Simulation summary

amorphous Ni57Zn43 by r²SCAN (remark: a learned potential made the glass; some cells are partly ordered; not converged) -> Seebeck coefficient at 300 K -11.1 μV/K
trigonal SrAg$_2$Te$_2$ [P-3m1, trigonal] by HISS+SOC (remark: doubtful: the cell is unstable against strain in DFT) -> bulk elastic modulus 42 GPa
zinc-blende GaAs, As$_\text{Ga}$–Be$_\text{Ga}$ pair by HSE06 (remark: shallow levels aren't counted) -> most positive stable charge state 1 e, lowest stable charge state -1 e
DyYGeCl2 [P3m1] by r2SCAN+rVV10 (remark: 4f levels left out) -> E_above_hull 0.0 meV/atom, calculated density 5.03 g cm⁻³
CaMg$_2$N$_2$(10-11) with a ScAl$_3$(110) overlayer by r2SCAN+rVV10 (remark: this method failed a lab check: work of separation) -> work of separation (WoS) 1.21 J m-2
rhombohedral Sr$_2$OS [R-3m, rhombohedral], using the Ba$_2$OS cell parameters by HSE06 -> theoretical lowest direct band-gap energy E$_{dir}$ 3.352 eV
stannite-type Cu$_2$CdGeTe$_4$, Hf$_\text{Cu}$, 1/8 substitution by r²SCAN -> unit-cell edge length a 6.225 Å, c 12.32 Å, mean dopant–neighbour distance over the 4 closest atoms 2.741 Å, relative change in volume per atom 4.109 %
chalcopyrite CdSiAs$_2$ [I-42d, tetragonal], conduction electrons by PBEsol on HSE06 bands -> total density-of-states effective mass at 300 K 0.087 m_0, effective density of states (300 K) 0.064 ×10¹⁹ per cm³, modeled Seebeck coefficient at a carrier concentration of 1 × 10¹⁸ cm⁻³ and 300 K -170 μV/K, highest model-predicted power factor (PF) at 300 K 18 μW/(cm K²), electronic dielectric constant 10.8, static relative permittivity 13.3
trigonal PbZr$_2$O$_6$ [P-31m, trigonal] by HSE06 with independent particles -> Abbe number from the HSE06 band structure 17.7, ε$_∞$ (HSE06-IPA) 4.61, linear absorption coefficient at a wavelength of 193 nm from HSE06 hybrid-functional bands 34.44 per μm
skutterudite IrSb$_3$, free holes by HSE06 with spin–orbit coupling -> absolute Seebeck coefficient S(T = 300 K) at doping level N = 1e+18 cm⁻³ 197 μV/K, absolute Seebeck coefficient S(T = 300 K) at doping level N = 1e+19 cm⁻³ 67 μV/K, absolute Seebeck coefficient S(T = 300 K) at doping level N = 1e+20 cm⁻³ 23 μV/K
rhombohedral Rb$_2$Sn(OH)$_6$ [R-3, rhombohedral] by r²SCAN -> Pugh ratio (K/G) 2.39, speed of longitudinal sound waves 3.61 km/s, speed of sound (transverse waves) 1.87 km/s, average elastic wave velocity v$_m$ 2.09 km/s, Θ$_D$ 277 K, κ$_{min}$ 0.81 W m⁻¹ K⁻¹
monoclinic Ba$_2$Zn$_3$Ga$_2$ [C2/m, monoclinic] by r²SCAN -> shortest Zn–Zn distance 2.50 Å, minimum Zn–Ga interatomic distance 2.60 Å, minimum Ba–Zn interatomic distance 3.51 Å
rhombohedral CdIn$_4$P$_4$S [R3m, rhombohedral] by HSE06 with spin-orbit coupling where it matters, over all directions -> electron effective mass m* 0.11 m_0
tetragonal BaNi$_2$Si$_2$ [I4/mmm, tetragonal] by r²SCAN -> Ba-site V$_{zz}$ -10.4 ×10²¹ V/m², barium electric field gradient (EFG) asymmetry parameter 0.00, size of the Ba NMR quadrupolar coupling C$_Q$ 59.3 MHz, max. NQR freq. (Ba) 29.6 MHz, Ni-site V$_{zz}$ 0.92 ×10²¹ V/m², nickel electric field gradient (EFG) asymmetry parameter 0.00
pyrite-type CdS2 [Pa-3] by r2SCAN shifted to the HSE06 gap -> refractive index n (λ → ∞) 2.52, electronic dielectric constant 6.33, index of refraction at 589 nm 2.72, direct absorption onset at α = 1 μm⁻¹ 2.50 eV, theoretical excess of the optical onset over the energy gap 0.30 eV, direct absorption onset at α = 10 μm⁻¹ 2.80 eV
SrTiO$_3$(110) with a NbRu(101) overlayer by r2SCAN+rVV10 -> shortest distance across the interface 1.91 Å, interface dipole 0.393 eV
Fe2CoGa [F-43m] by HSE06+D3 -> magnetization M 1.79 Bohr magnetons per atom; vs experimental value: Fe2CoGa (L2_1, Fm-3m): saturation moment per atom = 1.27 μB
tetragonal La$_2$Ag$_2$O$_2$TeSe [P4mm, tetragonal], evaluated at temperature T = 300 K by r²SCAN -> frequency at 50% cumulative lattice thermal conductivity 96 cm-1, frequency at 90% cumulative lattice thermal conductivity 359 cm-1
orthorhombic AgAlO$_2$ [Pna2$_1$, orthorhombic], conduction electrons by r2SCAN with spin–orbit coupling -> absolute Seebeck coefficient S(T = 900 K) at doping level N = 1e+18 cm⁻³ -515 μV/K, absolute Seebeck coefficient S(T = 900 K) at doping level N = 1e+19 cm⁻³ -321 μV/K, absolute Seebeck coefficient S(T = 900 K) at doping level N = 1e+20 cm⁻³ -143 μV/K
cubic CsAu [Pm-3m, cubic], under an applied pressure of 8 GPa by rev-vdW-DF2 -> V/N 29.8 Å³/atom; vs experimental value: CsAu (Pm-3m) at ambient pressure: volume = 38.60 Å³/atom (293 K, diffraction)
cubic Cs$_2$CaMgCl$_6$ [Fm-3m, cubic] by r2SCAN+rVV10 -> theoretical E$_g$^dir 6.22 eV
triclinic AgZnF$_5$ [P-1, triclinic] by r²SCAN -> Pugh ratio (K/G) 1.29, speed of longitudinal sound waves 3.28 km/s, speed of sound (transverse waves) 2.03 km/s, average elastic wave velocity v$_m$ 2.23 km/s, Θ$_D$ 279 K, κ$_{min}$ 0.72 W m⁻¹ K⁻¹
Sc9Ni5Ge8 [Immm] by r²SCAN -> modulus of elasticity in shear 61 GPa
RbKNaH3 [P21/m] by r²SCAN -> V/N 20.9 Å³/atom
AlN(0001)/ScAs interface by r2SCAN with HSE06 band edges (remark: this method failed its lab check) -> n-SBH 1.91 eV, p-SBH 3.69 eV
orthorhombic CaRhSi$_2$ [Pnma, orthorhombic] by r²SCAN -> bare plasma frequency ω$_{pl}$ 3.30 eV, v$_F$,rms 4.01 ×10⁵ m/s, ρλ 19.6 ×10⁻¹⁶ Ω m², ω$_p$,min 2.25 eV, largest intraband plasma frequency 4.45 eV, ρλ along the most favorable axis 11.9 ×10⁻¹⁶ Ω m²
Pb2MnWO6 [P21/c] by r²SCAN (remark: not the ground state) -> E$_f$ -1.88 eV/atom
shcherbinaite (V$_2$O$_5$), -0.5% isotropic strain within the (001) plane by MACE-MPA-0 (machine-learned potential) -> V/N 14.3 Å³/atom; vs experimental value: unstrained V2O5 (Pmmn): volume = 12.80 Å³/atom (292 K, diffraction)
trigonal Tc$_8$N [P-3m1, trigonal] by r²SCAN -> R at λ = 450 nm 65 %, R at λ = 550 nm 60 %, R at λ = 633 nm 60 %, R at λ = 650 nm 60 %
monoclinic Zr$_2$CoNi [P2$_1$/m, monoclinic], -1% isotropic strain within the (001) plane by PBEsol -> V/N 15.8 Å³/atom
tetragonal RuRh$_5$Pt$_2$ [I4/mmm, tetragonal] by r²SCAN -> elastic stiffness constant C$_{11}$ 446 GPa, elastic stiffness constant C$_{12}$ 216 GPa, elastic stiffness constant C$_{13}$ 203 GPa, elastic stiffness constant C$_{33}$ 433 GPa, elastic stiffness constant C$_{44}$ 161 GPa, elastic stiffness constant C$_{66}$ 202 GPa
monoclinic SrMg$_{11}$Ag (0 0 1) surface [C2/m, monoclinic], terminated by half a plane of SrMg$_2$ over 2 Mg by r²SCAN -> workfunction 3.11 eV